Experimental results

Cu (Fm-3m): Activation energy for diffusion of dilute Cr impurity in Cu (Arrhenius fit over 999-1338 K, prefactor 0.337e-4 m2/s, uncertainty 3 kJ/mol) by measurement -> value 195 kJ/mol
Ag (Fm-3m, film): Enthalpy of mixing of the metastable fcc Ag-Ni solid solution with 5.8 at.% Ni, per mole of alloy atoms, relative to separate Ag and Ni (positive means mixing costs energy) by measurement -> value 3.3 kJ/mol
AlNi (Pm-3m, polycrystal, 1527 K): Partial molar enthalpy of mixing of Al, per mole of Al and relative to pure liquid Al (negative is exothermic), near 1527 K, in B2 NiAl of 47 at.% Al with 14.9 at.% Pt in place of Ni; uncertainty 2.4 kJ/mol, and the Pt-free alloy of the same Al content gave -146.2 kJ/mol by measurement -> value -145.5 kJ/mol
PuO2 (Fm-3m): Formation enthalpy of oxygen vacancies in nearly stoichiometric PuO2 at high temperature, per mole of vacancies with the oxygen released as O2 gas, positive meaning it costs energy; the Arrhenius energy of the vacancy concentration at fixed oxygen pressure, in the range where that concentration goes as pO2^(-1/2) by measurement -> value 306 kJ/mol
LaTaO4 (Cmc21, powder): Migration enthalpy (activation enthalpy of mobility, a positive barrier, not a formation energy) of oxide ions moving by doubly charged O vacancies in LaTaO4 with 1% Ca on La, O sites not resolved; uncertainty 5 kJ/mol by measurement -> value 70 kJ/mol
TiN (Fm-3m, film): Overall heat released (positive = exothermic) when rock-salt Ti0.5Al0.5N, TiN with half of its Ti replaced by Al, decomposes into rock-salt TiN and wurtzite AlN on heating. It is quoted from earlier work for comparison with the area under a whole DSC curve; the source does not say whether the mole is of formula units or atoms by measurement -> value 36.2 kJ/mol
CsCl (Pm-3m): Measured energy of CsCl-type (Pm-3m) CsCl minus that of rocksalt-type (Fm-3m) CsCl, from the ambient-pressure thermal transition between them, per mole of CsCl; negative means that the CsCl type lies lower; uncertainty 0.08 kJ/mol by measurement -> value -2.96 kJ/mol
CuBiS2 (Pnma, powder): Heat absorbed (positive = endothermic) when CuBiS2 with 10% of its Bi replaced by Sb breaks down on heating into wittichenite (Cu3BiS3) and bismuthinite (Bi2S3); essentially the same as the 2.45 kJ/mol of Sb-free CuBiS2 at 472 C. A decomposition enthalpy, not a mixing enthalpy by measurement -> value 2.53 kJ/mol